{"formula": "Sr2GeO4", "sg": "Fddd, orthorhombic", "case": "at T = 600 K", "xc": "r2SCAN", "upper cut-off frequency enclosing 50% of the integrated spectral thermal conductivity κ(ω) [cm-1]": 57, "upper cut-off frequency enclosing 90% of the integrated spectral thermal conductivity κ(ω) [cm-1]": 137}
{"formula": "pyrochlore Nd2Sn2O7", "xc": "r2SCAN", "CBM effective mass [m0]": 0.35}
{"formula": "TlPbFeBr5", "sg": "C2/c", "xc": "r²SCAN+U+rVV10", "6s orbital population per Tl atom (occupied states)": 2.0, "VBM-referenced center of mass of the occupied Tl 6s partial DOS [eV]": -3.71, "6p orbital population per Tl atom (occupied states)": 0.8, "6s orbital population per Pb atom (occupied states)": 2.0, "VBM-referenced center of mass of the occupied Pb 6s partial DOS [eV]": -6.63, "6p orbital population per Pb atom (occupied states)": 1.4}
{"formula": "Y4Co4Ga", "sg": "C2/m, monoclinic", "xc": "PBEsol", "cell length a [Å]": 10.02, "unit-cell parameter b [Å]": 4.012, "c [Å]": 8.745, "crystallographic density D_x [g/cm3]": 6.668, "mean nearest-neighbour distance [Å]": 2.532, "∠(a, c) of the conventional cell [deg]": 110.6, "measured": "a = 10.233, b = 4.115, c = 8.811 Å (single-crystal and powder diffraction, on the paper's own axes)"}
{"formula": "Sr2NbO4", "sg": "I4/mmm", "case": "(001) surface", "xc": "PBEsol", "work function φ [eV]": 2.0}
{"formula": "YScZn6", "sg": "P4/mmm, tetragonal", "xc": "r2SCAN", "electronic density of states at the Fermi level N(E_F) [per eV per atom]": 0.30}
{"formula": "TmNiGa2", "sg": "Cmcm", "xc": "r2SCAN", "free-carrier plasma energy without interband screening [eV]": 4.14, "minimum Drude plasma frequency over polarization directions [eV]": 3.40, "lowest-energy plasmon [eV]": 14.74, "LSPR quality factor −ε′/ε″ (λ = 633 nm)": 0.12, "fraction of incident sunlight absorbed by an opaque specimen [%]": 44, "daylight transmittance of a 10 nm film [%]": 25}
{"formula": "GaPO4", "sg": "I-4, tetragonal", "xc": "r2SCAN", "distance to the convex hull [meV atom⁻¹]": 7, "cohesive energy per atom [eV atom⁻¹]": 5.24, "crystallographic density D_x [g/cm3]": 3.07, "measured": "GaPO4 (P3121): density = 3570 kg/m³, or 3.57 g/cm³"}
{"formula": "Ta3W", "sg": "Cmcm, orthorhombic", "xc": "r2SCAN", "tungsten electric field gradient (V_zz) [×10²¹ V/m²]": 2.60, "asymmetry parameter η of the W EFG tensor": 0.69}
{"formula": "amorphous Hf62La38 oxynitride with 47% N", "xc": "r²SCAN+rVV10", "remark": "a learned potential made the glass", "mass density ρ_m [g/cm3]": 8.23}
{"formula": "Mo3Se2S4", "sg": "P-6m2, hexagonal", "xc": "r²SCAN+rVV10", "selenium electric field gradient (V_zz) [×10²¹ V/m²]": -9.74, "asymmetry parameter η of the Se EFG tensor": 0.00}
{"formula": "Th5SnO12", "sg": "Pca21, orthorhombic", "case": "wavelength: 248, thickness: 2000, diameter: 80, bias: 5, gap: HSE06, bands: semilocal", "xc": "a photodiode's simulation (drift-diffusion, with HSE06's gap and AMSET on r²SCAN's bands)", "photodiode cut-off frequency [GHz]": 3.32, "quantum efficiency at a wavelength of 248 nm [%]": 99, "bandwidth-efficiency product [GHz]": 3.30, "J_sat [A/cm²]": 687.7}
{"formula": "CoRuIr2O8", "sg": "Cmmm, orthorhombic", "xc": "r²SCAN+U", "size of the spin moment per cobalt atom with spin-orbit interaction included [μ_B]": 2.43, "size of the spin moment per ruthenium atom with spin-orbit interaction included [μ_B]": 0.81}
{"formula": "CuAu(101) deposited on ZnTiO3(0001) (ilmenite type)", "xc": "r²SCAN+rVV10", "interfacial separation [Å]": 1.91}
{"formula": "pyrochlore Er2Ti2O7", "xc": "r²SCAN shifted to the HSE06 gap", "E_onset (direct absorption, α = 10/μm) [eV]": 4.73, "α at 589 nm (direct transitions only) [per μm]": 0.00, "photovoltaic efficiency limit of a 0.5 μm film from direct optical transitions [%]": 0.0}
{"formula": "AuAs2P", "sg": "I-42d, tetragonal", "case": "(211) surface plane", "xc": "r²SCAN+rVV10", "surface energy γ [J m⁻²]": 0.5}
{"formula": "HfNiCuAl", "sg": "F-43m, cubic", "xc": "HSE06", "lowest optical phonon frequency at Γ (imaginary shown as negative) [cm-1]": 126.8}
{"formula": "Mo3Rh2Ni", "sg": "P-6m2", "xc": "HSEsol", "lowest optical phonon frequency at Γ (imaginary shown as negative) [cm-1]": 70.91}
{"formula": "Pt3Pd4Cu", "sg": "I4/mmm, tetragonal", "case": "P = 15 GPa", "xc": "PBEsol+DMFT", "maximum PM-phase persistent d-shell moment [μ_B]": 0.065, "maximum equal-time d-shell moment [μ_B]": 0.740, "QP mass enhancement": 1.056}
{"formula": "(CH3NH3)2AgInBr6", "sg": "P-3", "xc": "r²SCAN+rVV10", "formation enthalpy [eV atom⁻¹]": -0.5}
{"formula": "ScPtSn", "sg": "P-62m", "xc": "r2SCAN", "electronic density of states at the Fermi level N(E_F) [per eV per atom]": 0.32}
{"formula": "Sr3TeO6", "sg": "R-3", "xc": "r2SCAN", "electron eff. mass (ab plane) [m0]": 0.49, "electron m* (∥ c) [m0]": 0.67}
{"formula": "Ba2LaRuO6", "sg": "C2/m, monoclinic", "xc": "r²SCAN and HSE06", "strongest infrared line wavenumber [cm-1]": 487, "absolute infrared intensity of the most intense band [km/mol]": 2702, "summed IR intensity ΣI_IR [km/mol]": 13703, "maximum polar-mode LO frequency ω_LO [cm-1]": 697}
{"formula": "β-FeP4", "xc": "HSE06", "high-frequency dielectric constant ε_∞": 13.3, "optical refractive index": 3.64, "n_max − n_min": 0.111, "below-bandgap Fresnel reflectance": 0.324, "α_el [Å³ per formula unit]": 13.9}